{"compound": "rubidium lithium niobium oxide (RbLi4NbO5)", "space_group": "#2", "method": "r²SCAN", "ΔE_f [eV atom⁻¹]": -2.41}
{"compound": "Ag2ScInSe4", "space_group": "I-4", "method": "r2SCAN+rVV10", "energy separation between the two highest valence bands [eV]": 0.08}
{"compound": "calcium ruthenium trioxide (CaRuO3)", "space_group": "#63", "method": "r²SCAN", "energy above the convex hull [meV per atom]": 0.0, "crystal binding energy relative to isolated atoms [eV atom⁻¹]": 5.45, "density [g/cm³]": 5.63}
{"compound": "LuMg(100) (Pm-3m) grown on ZnGeAs2(100) (I-42d), coincidence cell 2", "method": "r2SCAN+rVV10", "remark": "this method failed a lab check: work of separation", "ideal work of separation (W_sep) [J m-2]": 3.13}
{"compound": "cerium samarium nitride (CeSmN2)", "space_group": "#166", "method": "r²SCAN", "Im ε_inter at ħω = 3 eV": 5.2, "Im ε_inter at ħω = 5 eV": 3.5}
{"compound": "Nb2CSe", "space_group": "P63/mmc", "method": "r²SCAN", "density of electronic states at ε_F [per eV per atom]": 0.44}
{"compound": "MgZnGe2O6", "space_group": "#15", "system": "holes", "method": "r2SCAN + SOC", "Seebeck coefficient at 300 K and a carrier concentration of 1e+18 cm⁻³ [μV/K]": 766, "Seebeck coefficient at 300 K and a carrier concentration of 1e+19 cm⁻³ [μV/K]": 568, "Seebeck coefficient at 300 K and a carrier concentration of 1e+20 cm⁻³ [μV/K]": 371, "Seebeck coefficient at 300 K and a carrier concentration of 1e+21 cm⁻³ [μV/K]": 184}
{"compound": "calcium platinum oxide (Ca2PtO4)", "space_group": "#55", "method": "vdW-DF-cx", "remark": "without LO-TO splitting", "top zone-centre optical mode [1/cm]": 583}
{"compound": "bismuth aluminum selenide (BiAl2Se4)", "space_group": "#126", "system": "point defect Br_Se", "method": "r2SCAN+rVV10 with HSE06 band edges", "(+/0) donor level above the valence band [eV]": 2.16, "(+/0) donor level below the conduction band [eV]": 0.86}
{"compound": "potassium plutonium bromide (KPu2Br6)", "space_group": "#162", "method": "r2SCAN+rVV10", "distance between the nearest plutonium and bromine atoms [Å]": 2.94, "distance between the nearest potassium and bromine atoms [Å]": 3.24}
{"compound": "CdI2-type stannic selenide", "system": "at p = 4 GPa", "method": "rVV10", "cell volume per atom [Å³ per atom]": 24.7, "experiment": "SnSe2 (P-3m1) at ambient pressure: volume = 25.64 Å³/atom (diffraction)"}
{"compound": "Nb6RhPt5", "space_group": "Immm", "method": "r²SCAN", "remark": "metallic, and in good metals electrons carry most of the heat", "K/G": 2.05, "speed of longitudinal sound waves [km/s]": 5.38, "speed of sound (transverse waves) [km/s]": 2.93, "Debye velocity [km/s]": 3.26, "characteristic Debye temperature Θ [K]": 385, "κ_ph,min [W/(m·K)]": 0.98}
{"compound": "sodium lutetium chloride (Na3LuCl6)", "space_group": "#146", "method": "r²SCAN", "calculated electronic band gap [eV]": 6.23}
{"compound": "Dy3PbC", "space_group": "Pm-3m", "method": "r²SCAN", "cell volume per atom [Å³ per atom]": 23.4}
{"compound": "CaGdO2", "space_group": "R-3m", "method": "r²SCAN", "single-crystal elastic constant C11 [GPa]": 236, "single-crystal elastic constant C12 [GPa]": 72.6, "single-crystal elastic constant C13 [GPa]": 91.1, "single-crystal elastic constant C33 [GPa]": 230, "single-crystal elastic constant C44 [GPa]": 95.5, "single-crystal elastic constant C14 [GPa]": 21.7}
{"compound": "ScSnF7", "space_group": "P21/c", "method": "r2SCAN shifted to the HSE06 gap", "refractive index at 589 nm nearly normal to the ab plane": 1.51, "refractive index n_b at 589 nm": 1.51, "real part of the refractive index at 589 nm with the electric field 6° off the a axis": 1.52}
{"compound": "InSiAs", "space_group": "#44", "method": "r2SCAN+rVV10", "energy separation between the two highest valence bands [eV]": 0.17}
{"compound": "Y8PSe3S4", "space_group": "#166", "method": "r²SCAN", "average atomic basin volume of yttrium from Bader analysis [Å^3]": 15.6, "average atomic basin volume of phosphorus from Bader analysis [Å^3]": 30.2, "average atomic basin volume of selenium from Bader analysis [Å^3]": 31.1, "average atomic basin volume of sulfur from Bader analysis [Å^3]": 27.6}
{"compound": "La2OS2", "space_group": "#14", "method": "r²SCAN", "one-dimensional r.m.s. amplitude of vibration of lanthanum atoms at 298 K [Å]": 0.080, "one-dimensional r.m.s. amplitude of vibration of oxygen atoms at 298 K [Å]": 0.089, "one-dimensional r.m.s. amplitude of vibration of sulfur atoms at 298 K [Å]": 0.094}
{"compound": "Ti4O3F9", "space_group": "#5", "method": "r2SCAN+U", "distance between the nearest titanium and oxygen atoms [Å]": 1.71, "distance between the nearest titanium and fluorine atoms [Å]": 1.89}
{"compound": "YCo2B6", "space_group": "Immm", "method": "r²SCAN", "bulk modulus B [GPa]": 241}
{"compound": "alunite (KAl3(SO4)2(OH)6)", "method": "DFT-LDA", "cell volume per atom [Å³ per atom]": 8.8, "experiment": "volume = 9.42 Å³/atom (diffraction)"}
{"compound": "Cd4TeS3", "space_group": "#160", "method": "r²SCAN", "magnetization M [μ_B/atom]": 0.00}
{"compound": "Ba-Rh-Ir compound Ba2RhIr", "space_group": "#160", "method": "r2SCAN+rVV10", "average atomic basin volume of barium from Bader analysis [Å^3]": 44.8, "average atomic basin volume of rhodium from Bader analysis [Å^3]": 24.3, "average atomic basin volume of iridium from Bader analysis [Å^3]": 27.9}